Sc₈CoAl₂ in Immm by r²SCAN => K0 68 GPa
wolframite indium orthoniobate by BLYP => K0 151 GPa [lab value: bulk modulus = 179 GPa (wolframite)]
La₈As₄Se₃S in R3̄m by r²SCAN+rVV10 => K0 75 GPa
RuIrS₄ in P2₁/c by r²SCAN => K0 179 GPa
magnesite (MgCO3) in R-3c by optB86b-vdW => K0 111 GPa [lab value: bulk modulus = 111 GPa (calcite-type rhombohedral, single crystal, single-crystal XRD under pressure)]
NbFe₂In in Fm3̄m by MACE-MPA-0 (machine-learned potential) => K0 155 GPa
Hf₄SiC₂Sb in P6̄m2 by r²SCAN => K0 161 GPa
Sc₂ZnAl in P4/mmm by MACE-MPA-0 (machine-learned potential) => K0 69 GPa
V₂RhPt₅ in Amm2 by r²SCAN => K0 258 GPa
LaRhGe₂Si in I4mm by r²SCAN => K0 110 GPa
Pr₃Al₄Si₆ in P3̄m1 by r²SCAN => K0 81 GPa
Y6Zn5Ge in Cmmm by r²SCAN => K0 68 GPa
CaCuVO₄F in C2/c by r²SCAN => K0 73 GPa
IrNiSi in P4₂/mmc by GAM => K0 211 GPa
KLaSiS4 in P21/m by r²SCAN+rVV10 => K0 28 GPa
Pd4Cu5 in I4/mmm by r²SCAN => K0 172 GPa
Mg₄Rh₇As₆ in Im3̄m by r²SCAN => K0 149 GPa
FeAlN2 in Pna21 by r²SCAN => K0 194 GPa
RbBa₂Ta₃O₁₀ in P4/mmm by r²SCAN => K0 101 GPa
Li2VO3 in Cc by r²SCAN+U => K0 111 GPa
Ta2OsIrSnSb in R3m by r²SCAN+rVV10 => K0 206 GPa
Ag₃NbTe₄ in P4̄3m by r²SCAN+rVV10 => K0 23 GPa
chalcocyanite (cupric sulfate) by r²SCAN => K0 70 GPa
Sr₃RhO₆ in R3̄ by r²SCAN => K0 98 GPa